Measurements on LiNbO3 (R3c) find a band gap of 4.0 eV (trigonal). Calculations on ferroelectric LiNbO3 (R3c) with HSE06@PBE yield a calculated band gap of 5.45 eV.
Calculations on xenotime-type lutetium arsenate with HSE06 yield a calculated band gap of 5.98 eV.
With r2SCAN+U, we obtain for BaFeO$_{3}$ (C2/m) a calculated band gap of 1.78 eV.
With HSE06@PBE, we obtain for Cd$_{2}$SSe (P$\bar{4}$m2) (under uniaxial strain of -1% in the [001] direction) a calculated band gap of 1.65 eV.
Calculations on Lu2(CN2)3 (R-3c) with HSE06 yield a calculated band gap of 5.41 eV.
With HSE06, we obtain for Ba$_{4}$BiBr$_{5}$ (P2/m) a calculated band gap of 2.05 eV.
With r2SCANh, we obtain for LiAlTe$_{2}$ (lithium aluminum telluride) (I$\bar{4}$2d) a calculated band gap of 3.25 eV.
Calculations on marcasite iron disulfide (Pnnm) (at a pressure of 15 GPa) with GW (G0W0 from LDA) (remark: doubtful: the step to a band edge, which was taken from another method's bands, may not hold here) yield a calculated band gap of 0.71 eV.
Calculations on Cr$_{2}$WMoO$_{8}$ (P2) with HSE06 yield a calculated band gap of 1.18 eV.
Calculations on Zr$_{2}$ON$_{2}$ (C2/m) with QSGW yield a calculated band gap of 3.44 eV.
With HSE06, we obtain for CaPoO3 (P63) a calculated band gap of 5.44 eV.
Calculations on Rh$_{2}$SiP$_{2}$ (P6$_{3}$/mmc) with r²SCAN yield a calculated band gap of 0.00 eV.
Experimentally, SrZn2P2 (P-3m1) has an optical gap of 1.7 eV (an indirect gap, at an unstated temperature, from a diffuse-reflectance Tauc plot, on a powder). With HSE06, we obtain for SrZn2P2 (P-3m1) a calculated band gap of 1.46 eV.
Experiment gives BaO (Fm-3m) a band gap of 4.2 eV (single crystal). Calculations on rock salt barium oxide with evGW0 yield a calculated band gap of 3.95 eV.
Calculations on CaAgSb (P63mc) with HSE06 yield a calculated band gap of 0.56 eV.
Measurements on AlH3 (R-3c) find an optical gap of 3.72 eV (powder, UV-vis diffuse reflectance absorption edge). Calculations on AlH3 (R-3c) with LDA yield a calculated band gap of 2.34 eV.
Calculations on Sc2UO6 (P-31m) with r²SCAN yield a calculated band gap of 1.74 eV.
With rev-vdW-DF2, we obtain for LiAu2Br4 (P-42m) a calculated band gap of 0.00 eV.
With r²SCAN, we obtain for Na$_{2}$Pd$_{4}$TlIn (P4/mmm) a calculated band gap of 0.00 eV.
Calculations on Ag$_{2}$Zn$_{2}$TeO$_{6}$ (C2/m) with r2SCANh yield a calculated band gap of 1.96 eV.
With rev-vdW-DF2, we obtain for Rb$_{2}$O (rubidium oxide) (P$\bar{3}$m1) a calculated band gap of 0.41 eV.
Experiment gives Na2PdC2 (P-3m1) a smallest direct gap of 2.09 eV (powder, diffuse reflectance). With r²SCAN, we obtain for Na$_{2}$PdC$_{2}$ (P$\bar{3}$m1) a calculated band gap of 1.04 eV.
With PBEsol, we obtain for TiZr3N4 (P4/mmm) (on the lattice of HfZr3N4) a calculated band gap of 0.00 eV.
Calculations on a two-dimensional structure of GeSb$_{2}$SeTe$_{3}$ (biaxially strained in plane by -1.2%) with PBEsol yield a calculated band gap of 0.31 eV.